Calculated properties

SrLaMgTaO6 (Pc), Ti on Ta's site; r²SCAN with HSE06 band edges; ZPL energy for electron capture by the 0 charge state: 4.60 eV; relaxation energy for electron capture in charge state 0: 1.09 eV; mean phonon energy Eph for capture of an electron by the 0 charge state: 54 meV; lower bound on the HR factor for electron capture at charge 0: 20.2; classical electron capture barrier for charge state 0: 2.84 eV; vertical emission energy for radiative electron capture by the 0 state: 3.52 eV
MgAu(110) deposited on CoSi2(111); r²SCAN+rVV10; work of interfacial separation: 2.28 J m-2; smallest cross-interface atomic separation: 2.42 Å; work function difference (film minus the substrate): -1.05 eV
orthorhombic YCu2 (Imma), isolated Si impurity; DFT (r2SCAN) (remark: it replaces Cu); solution energy E_sol at solute saturation: 0.28 eV; misfit volume ΔV: 0.2 Å³ per solute atom
monoclinic FeGaO3 (gallium ferrite) (C2/m); r²SCAN+U; V/N: 10.9 Å^3/atom
orthorhombic K2UO4 (potassium uranate) (Cmmm); DFT (r2SCAN); V/N: 21.3 Å^3/atom; vs measured: K2UO4 (I4/mmm): volume 17.62 Å³/atom (diffraction)
monoclinic Eu2YbWO6 (C2/m); r²SCAN+U; distance between the nearest tungsten and oxygen atoms: 1.93 Å; distance between the nearest ytterbium and oxygen atoms: 2.22 Å; distance between the nearest europium and oxygen atoms: 2.47 Å
monoclinic C6H5Cl2N (P21/c); r²SCAN+rVV10 shifted to the HSE06 gap; direct-transition absorption onset at α = 1 × 10⁴ cm⁻¹: 4.54 eV; calculated onset energy in excess of the band gap Eg: 0.08 eV; direct-transition absorption onset at α = 10 × 10⁴ cm⁻¹: 4.55 eV; absorption coefficient at 589 nm from direct transitions: 0.00 per μm; photovoltaic efficiency limit of a 0.5 μm film from direct optical transitions: 0.0 %
orthorhombic Zn3BeO4 (Pmn21); DFT (r2SCAN); Zn phonon band center: 189 cm^-1; Be phonon band center: 633 cm^-1; O phonon band center: 477 cm^-1
orthorhombic BiInO3 (bismuth indate) (Pna21), (100) slab, 6.0 Å film; DFT (r2SCAN); surface electron affinity (EA): 3.29 eV
Nb3Br8 (R-3m); r²SCAN+rVV10 shifted to the HSE06 gap; ordinary refractive index at 589 nm: 2.39; n (E ∥ c, λ = 589 nm): 2.06
NaGeSbTe3 (P3m1); G0W0 with the Wannier-Mott model (from r²SCAN) (remark: with the binding by the Wannier-Mott model); lowest zero-momentum exciton energy EX (G0W0/BSE): 1.41 eV
tetragonal SrNb2CS2 (P4/mmm), no spin; DFT (r2SCAN); ρ: 5.08 g/cm³; cohesive energy: 5.56 eV atom⁻¹; density of states at the Fermi energy: 0.619 per eV per atom
orthorhombic ordered Ba0.25Ca0.75Se (Cmmm); MS-PBEl; hole eff. mass (directional harmonic avg.): 0.484 m₀
Cs2ZrSb2 (Ibam); r²SCAN+rVV10; mean atoms-in-molecules (AIM) charge on Cs: 0.74 e; mean atoms-in-molecules (AIM) charge on Zr: 1.52 e; mean atoms-in-molecules (AIM) charge on Sb: -1.49 e
orthorhombic NbNi2 (Immm), +3.6% biaxial strain in the (001) plane, other dimensions held; LDA+SOC; electronic DOS in a window of about ±0.2 eV centered on the Fermi energy: 0.781 states/eV per atom; mean carrier speed at the Fermi energy: 3.367 10⁵ m/s
orthorhombic Ba2MoSnAs4 (Pnnm); DFT (r2SCAN); formation energy from the elements: -0.66 eV atom⁻¹
Fd-3m C(100) on P4mm PbTiO3(100); r²SCAN+rVV10; smallest cross-interface atomic separation: 1.43 Å
hexagonal Y2O2S (P-3m1); hybrid DFT (HSE06); calculated band-gap energy: 4.15 eV; vs measured: band gap 4.7 eV
orthorhombic Ba2Ca3B2C3N4 (Fmmm); DFT (r2SCAN); V/N: 15.8 Å^3/atom
orthorhombic Pb3CdSSe3 (Imm2), +1% biaxial strain in the (001) plane; r²SCAN+rVV10; lowest ω_opt(Γ) (< 0 if imaginary): 18.76 cm^-1
BaZn2O3 (Cmc21); DFT (r2SCAN); shear modulus G: 30 GPa; modulus of elasticity: 83 GPa
Hf2S (P63/mmc); DFT (r2SCAN); bulk modulus B0: 140 GPa
rhombohedral K4In3RuO8 (R-3m); DFT (r2SCAN); calculated band-gap energy: 0.68 eV
trigonal CaInVF6 (P312); r²SCAN+U; elastic constant C11: 65.7 GPa; elastic constant C12: 47.2 GPa; elastic constant C13: 23.1 GPa; elastic constant C33: 27.2 GPa; elastic constant C44: 9.5 GPa; elastic constant C15: 3.2 GPa
m = 4 monophosphate tungsten bronze W2O4(PO4); r²SCAN+U; ħω_p (intraband, unscreened): 2.48 eV; lowest bare plasma energy over all polarisations: 0.19 eV; position of the lowest plasmon resonance: 1.50 eV; width Δ(ħω) of the transparency band above the plasmon: 0.60 eV; solar energy absorption of an opaque layer: 70 %; visible transmittance T_vis at a film thickness of 10 nm: 74 %
CaLaMnRuO6 (Pc); r²SCAN+U shifted to the HSE06 gap; refractive index along the b axis at 589 nm: 1.74; principal refractive index at 589 nm (61° from a): 1.82; refractive index at 589 nm at 26° to the c axis: 1.86
monoclinic Ag4CuI5 (C2/m); r²SCAN+rVV10; shear modulus G: 7 GPa; modulus of elasticity: 18 GPa
triclinic CuAgN2C2O2 (P-1), P-1 order with 100% unlike pairs; rev-vdW-DF2; V/N: 14.2 Å^3/atom
rhombohedral MgHf2ZrRh4 (R-3m); DFT (r2SCAN); mean atoms-in-molecules (AIM) charge on Mg: 1.58 e; mean atoms-in-molecules (AIM) charge on Hf: 1.65 e; mean atoms-in-molecules (AIM) charge on Zr: 1.68 e; mean atoms-in-molecules (AIM) charge on Rh: -1.64 e
CuInTe2(110)/LaP(100) junction, lattice match 2; r²SCAN+rVV10 with HSE06 band edges; Ev(film) - Ev(substrate): 0.154 eV; Ec(film) - Ec(substrate): 0.911 eV
tetragonal Zr4VN4 (I4/m); DFT (r2SCAN); shear modulus G: 132 GPa; modulus of elasticity: 324 GPa; lateral contraction ratio ν: 0.23; ρ: 6.84 g/cm³; bulk modulus −V(∂P/∂V): 198 GPa; elastic anisotropy index Aᵁ: 0.16
orthorhombic VNO2F6 (Cmmm), at 2 GPa; HSE06+D3; cell parameter a: 6.591 Å; b lattice parameter: 6.673 Å; length of lattice vector c: 5.391 Å; ρ: 2.954 g/cm³; mean nearest-neighbour distance: 1.575 Å; minimum first-shell distance around N: 1.120 Å